Computed values

r2SCAN gives Ta_Ca (site 2 of 2) in two-layer pseudowollastonite (CaSiO3) (space group C2/c) (substituted fraction x = 1/6) a computed maximum gap around the Fermi energy of 4.267 eV and a computed occupied-unoccupied gap of 0.639 eV.
HSE06 gives N_O in tetragonal Ba2IrO4 (space group P4/mmm) (substituted fraction x = 1/16) (remark: not the ground state) a computed maximum gap around the Fermi energy of 1.801 eV, a computed occupied-unoccupied gap of 1.801 eV, a total spin magnetic moment of the cell of 9 μ_B and a largest local spin magnetic moment μ_spin of 1.415 μ_B. Measurements on Ba2IrO4 (I4/mmm) find a band gap of 0.11 eV (film, 295 K, optical absorption edge).
HSE06 predicts that tetragonal CaAu2O4 (space group I41/a) has a computed maximum gap around the Fermi energy of 3.434 eV and a computed occupied-unoccupied gap of 3.434 eV.
vdW-DF-cx gives InGa7As8 (space group Pm) a computed maximum gap around the Fermi energy of 0.263 eV and a computed occupied-unoccupied gap of 0.263 eV.
DD-r²SCANH predicts that RbNaO (space group P4/nmm) has a computed maximum gap around the Fermi energy of 5.081 eV and a computed occupied-unoccupied gap of 5.081 eV.
r2SCAN gives Co_Al (site 3 of 3) in orthorhombic Al4CO4 (space group Cmc21) (substituted fraction x = 1/16) a computed maximum gap around the Fermi energy of 1.404 eV and a computed occupied-unoccupied gap of 1.404 eV.
HSE06+D3 gives In_Se in orthorhombic SeO2 (space group P212121) (substituted fraction x = 1/8) a computed maximum gap around the Fermi energy of 2.478 eV, a computed occupied-unoccupied gap of 1.461 eV, a total spin magnetic moment of the cell of 1 μ_B and a largest local spin magnetic moment μ_spin of 0.218 μ_B.
r²SCANh predicts that hexagonal Mg3BN3 (space group P63/mmc) has a computed maximum gap around the Fermi energy of 2.510 eV and a computed occupied-unoccupied gap of 2.510 eV.